Calculated properties

crystal & symmetry & case & functional & result & experimental value \\
\hline
Al$_{2}$Hf$_{5}$C$_{3}$ & R$\bar{3}$m & - & r2SCAN & density 10.35 g/cm³; energy above the lowest-energy combination of other phases 10 meV per atom; E$_{coh}$ 7.03 eV per atom; density of states at the Fermi energy 0.24 per eV per atom & - \\
PdMgLa & Pmma & - & r2SCAN & volume 24.5 A^3/atom & - \\
Sn$_{2}$Al$_{3}$AuSc$_{3}$ & P$\bar{6}$2m & - & r2SCAN & abs(C$_{Q}$) for Al 2.98 MHz; maximum aluminum nuclear quadrupole resonance (NQR) frequency 0.819 MHz; principal component of the electric field gradient at the tin site -11.8 ×10²¹ V/m²; asymmetry parameter of the electric field gradient at Sn 0.00 & - \\
ZrO$_{2}$(110) [P2$_{1}$/c] covered by Ti(10$\bar{1}$0) [P6$_{3}$/mmc] & - & - & r²SCAN+rVV10 & minimum atom–atom distance between film and substrate 2.06 Å; interfacial dipole shift 0.882 eV & - \\
CdCN2 & R-3m & - & PET-OMat-S (machine-learned potential) & heat of formation 0.00 eV per atom & - \\
CrSrF$_{4}$ & I4/mcm & spin-polarized, FM & PBEsol & magnetic moment per atom 0.67 μ_B/atom & - \\
Cs$_{5}$H$_{3}$Br$_{2}$ & C2/m & - & r²SCAN+rVV10 & volume 37.7 A^3/atom & - \\
PbAl$_{5}$Ra$_{5}$ & P$\bar{6}$m2 & - & r2SCAN & imaginary part of the interband dielectric function at 3 eV 14; imaginary part of the interband dielectric function at 5 eV 3.0 & - \\
murdochite-type MnMg$_{6}$O$_{8}$ & - & (1 0 0) surface plane, outermost layer Mg$_{2}$MnO$_{4}$, subsurface O, from the bulk band edges & HSE06 & surface ionization potential (IP) 6.87 eV & - \\
WTaSe$_{3}$Te & P3m1 & (0001)-plane biaxial strain: +3% & rVV10 & softest optical mode frequency at q = 0 (negative if unstable) 17.42 cm⁻¹ & - \\
Ba8PtIn2 & C2/m & - & r2SCAN & Fermi-level density of states g(E$_{F}$) in the presence of SOC 0.71 per eV per atom & - \\
InSb & - & - & LAK & volume 37.5 A^3/atom & volume = 34.12 Å³/atom (diffraction) \\